DFT results

Task: estimate the r²SCAN result for Zr₆Co₂Au (space group Immm, No. 71).
Answer: maximum spin moment within an atomic sphere 0.30 μ_B

Task: estimate the DFT-LDA result for SiTe2 (space group Ibam) (+1.5% biaxial strain in the (001) plane, other dimensions held).
Answer: lowest zone-centre optic mode frequency (negative when imaginary) 42.64 cm-1

Q: What does r²SCAN give for the (100) surface of ZrIn (space group P4/mmm) (ending in In over Zr and, on the other side, ending in Zr over In)?
A: The average surface formation energy is 1.68 J/m² and the mean tensile surface stress averaged over in-plane directions is 0.9 N/m.

Q: What does r2SCAN with spin–orbit coupling give for ZnGa₂Te₂S₂ (space group C2, No. 5)?
A: The VB spin splitting is 12 meV, the k-linear spin-splitting coefficient of the valence band is 0.20 eV Å, the conduction-electron spin splitting is 0.00 meV and the spin-splitting strength α in the conduction band is 0.22 eV Å.

Q: What does r2SCAN+rVV10 give for CoIn₂Se₄ (space group I-4, No. 82)?
A: The mean Bader basin volume V_Bader of Co is 14.4 Å3, the mean Bader basin volume V_Bader of In is 20.8 Å3 and the mean Bader basin volume V_Bader of Se is 32.3 Å3.

Task: estimate the r²SCAN result for MgBe₂S₃ (space group Cc, No. 9).
Answer: largest component of the Pockels tensor 0.78 pm/V, maximum electro-optic figure of merit n³r 7.61 pm/V and largest electro-optic n³r normalised to the permittivity along the field 1.01 pm/V

Task: estimate the r²SCAN result for Y₂Cu₇(11-20) (space group R-3m, No. 166).
Answer: work function Φ 3.9 eV

Task: estimate the r²SCAN result for Y₃Ni₂Sn₄ (space group C2/m, No. 12).
Answer: bulk modulus B 83 GPa

Q: What does r2SCAN+rVV10 give for C₁₄H₆K₂O₁₈Tb₂(001) (space group P-1, No. 2) (terminated by K over O, from the bulk band edges) (remark: 4f levels left out)?
A: The surface electron affinity (EA) is 3.4 eV.

Task: estimate the GGA-PBEsol result for calcite CaCO3 (space group R-3c).
Answer: lowest zone-centre optic mode frequency (negative when imaginary) 103.5 cm-1, average κL at 300 K 3.093 W/(m K), 300 K lattice thermal conductivity (LTC) transverse to the c axis 3.065 W/(m K), lattice contribution to the c-axis thermal conductivity at 300 K 3.149 W/(m K) and average lattice thermal conductivity of the isotopically pure crystal at 300 K 3.101 W/(m K)
When it is measured, the thermal conductivity is 4.64 W/(m K) (calcite), the thermal conductivity is 4.3 W/(m K) (single crystal, in the basal plane, 273 K) and the thermal conductivity is 5.4 W/(m K) (calcite, along c, 300 K).

Q: What does r²SCAN give for Sc₃NiPd₂ (space group P-3m1, No. 164)?
A: The nearest-neighbour bond length d(Sc–Pd) is 2.75 angstrom and the nearest-neighbour bond length d(Sc–Ni) is 2.76 angstrom.

Task: estimate the r2SCAN+rVV10 result for pyrite-type palladium diantimonide (110)/cubic zinc sulfide (110) (remark: this method failed a lab check: work of separation).
Answer: work of separation 0.892 J/m²

Q: What does GGA-PBEsol give for LiCaBO3 (space group P-1)?
A: The ε(0) is 8.

Task: estimate the r2SCAN with HSE06 band edges result for interstitial Al (Alᵢ) in InAl₇N₈ (space group Cm, No. 8) (in equilibrium with the phases into which the crystal would decompose).
Answer: E_f(q = +3, EF = E_VBM) -0.38 eV

Task: estimate the r2SCAN+rVV10 result for ruthenium aluminide (110)/ditungsten carbide (101).
Answer: work of separation 4.07 J/m², work of adhesion (capped at twice the metal surface energy) 4.07 J/m², contact angle θ 60 degrees and vertical distance across the interface 1.94 angstrom

Task: estimate the HSE result for thortveitite (Sc2Si2O7) (space group C2/m).
Answer: Heyd–Scuseria–Ernzerhof (HSE06) bulk modulus B 174 GPa, modulus of rigidity from HSE06 80 GPa and elastic modulus E at the HSE06 level 207 GPa
Experimentally, it has a Young's modulus of 229 GPa (beta (type C), ceramic, 300 K, nanoindentation).